Computed values

According to PBE+D3(BJ), BN (boron nitride) in F-43m, cubic (-4.5% equibiaxial strain in (001)) (remark: without LO-TO splitting) has a highest Γ-point phonon frequency of 1144 1/cm. Experiment gives unstrained BN (zinc blende (cubic), F-43m) a highest zone-centre phonon of 1056 cm⁻¹ (Raman scattering).

According to r²SCAN+rVV10, In2TeO6 (indium tellurate) in P4_2/mnm, tetragonal has a crystal density of 6.82 g cm⁻³, an energy relative to competing phases of 24 meV atom⁻¹ and a cohesive energy Ec of 4.39 eV/atom.

According to r²SCAN+rVV10, Y3ReB7 in Cmcm has a total solar absorptance of a smooth, flat surface of 57 %, a −ε1/ε2 at 633 nm of 0.00, a 633 nm reflectivity of 41 %, a daylight transmittance at a film thickness of 10 nm of 33 %, a reflectivity difference ΔR between polarisations at λ = 633 nm of 6 points and an Ep,mid/Ep,max of the three principal plasma energies of 0.70.

According to r²SCAN+D4, PoS2 in P-3m1 has a crystal density of 5.72 g cm⁻³ and an energy relative to competing phases of -61 meV atom⁻¹.

At the DFT (PBEsol) level, L12 Pt3Sc in Pm-3m shows an electronic DOS in a window of about ±0.2 eV centered on the Fermi energy of 0.674 states/eV per atom, a Fermi velocity averaged over the Fermi surface of 3.917 10⁵ m/s, an arithmetic mean of the Voigt and Reuss shear moduli of 108.9 GPa, an E_Hill of 281.8 GPa, a single-crystal elastic constant C11 of 334.2 GPa and a single-crystal elastic constant C12 of 174.5 GPa.

At the optB86b-vdW level, face-centered cubic zirconium shows a computed energy band gap of 0.0 eV. Measurements on Zr (hexagonal, P63/mmc) find a band gap of 0 eV (a metal, no gap).

According to r²SCAN+rVV10, Tl2IBr in Amm2 has an atomic volume of 36 Å³ per atom.

According to r2SCAN meta-GGA, SbBO3 in P2_13, cubic has an atomic volume of 24 Å³ per atom.

At the HSE06+D3 level, CaCdSbBr in P-3m1 shows a computed energy band gap of 1.6 eV.

According to r²SCAN+rVV10, CsRbPtGe in Ama2 has a computed energy band gap of 0.3 eV.

At the vdW-DF3-opt2 level, PdS6Cl2 in R-3m (no spin) shows an enthalpy of formation of -0.1 eV/atom.

At the PET-OMAD-S (machine-learned potential) level, BaAlGeH in P3m1 shows an arithmetic mean of the Voigt and Reuss shear moduli of 35.56 GPa, an E_Hill of 85.17 GPa, a single-crystal elastic constant C11 of 114.8 GPa, a single-crystal elastic constant C12 of 31.21 GPa, a single-crystal elastic constant C13 of 23.63 GPa and a single-crystal elastic constant C33 of 59.28 GPa.